First ionization energy
- lithium (Li): 5.39 eV
- silver (Ag): 7.58 eV
- europium (Eu): 5.67 eV
- tin (Sn): 7.34 eV